Simulation summary

| crystal | space group | observed | theory | remark | result |
|---|---|---|---|---|---|
| Ca3 Pd6 Sn2 | Im-3m | - | r2SCAN meta-GGA | - | states at Fermi level with spin-orbit coupling 0.55 per eV per atom |
| Fe1 Na1 O8 Ti3 | Cm | - | spin-polarised G0W0@HSE06 | - | margin from the conduction edge up to the lowest empty d level by G0W0 from HSE06 0.00 eV |
| Ca1 Ge2 Mn1 O6 | C2/c | - | r2SCAN meta-GGA | - | bulk modulus 102 GPa |
| B2 Co1 Nb1 Ni1 | I-4m2 | - | r2SCAN meta-GGA | metallic, and in good metals electrons carry most of the heat | bulk over shear modulus 1.51; longitudinal sound speed 8.31 km/s; transverse sound speed 4.93 km/s; mean sound speed 5.45 km/s; Debye temperature 765 K; minimum lattice thermal conductivity 2.2 W/(m K) |
| Hf1 O6 Ra2 Sn1 | Fm-3m | - | r2SCAN meta-GGA | - | energy of formation -2.99 eV per atom |
| CsH2PO4 | P21 | highest zone-centre phonon = 2680 cm⁻¹ (80 K, Raman) | r2SCAN meta-GGA | without LO-TO splitting | top optical phonon 2949 cm⁻¹ |
| Cl8 Na1 Pb2 Tl1 | P2/m | - | r2SCAN+rVV10 shifted to the HSE06 gap | - | theoretical onset above band gap 0.23 eV; onset of direct absorption at 10 per μm 2.81 eV; direct absorption at 589 nm 0.00 per μm; efficiency of an ideal solar cell 0.5 μm thick by direct absorption 11.0 % |
| a-Ge₂₈Se₄₉S₂₃ (at.%) | - | - | r2SCAN+rVV10 | a learned potential made the glass; this method failed its lab check; its conductivities tend to be low | Allen-Feldman thermal conductivity at 300 K 0.144 W/(m K); thermal diffusivity at 300 K 0.114 mm²/s |